Laboratory data

Nb5Si3 (β, W5Si3 type, I4/mcm, 32 atoms per cell) by measurement -> cell volume V 512.2 Å³, or 16.01 Å³ per atom
WC (δ-WC, hexagonal, P-6m2, Z = 1, 298 K) by measurement -> cell volume V 20.76 Å³, or 10.38 Å³ per atom
SmMgTl (P-62m, 9 atoms per cell, diffraction) by measurement -> cell volume V 233.2 Å³, or 25.92 Å³ per atom
PH6N3O (P21/c, 44 atoms per cell, diffraction) by measurement -> cell volume V 398.1 Å³, or 9.05 Å³ per atom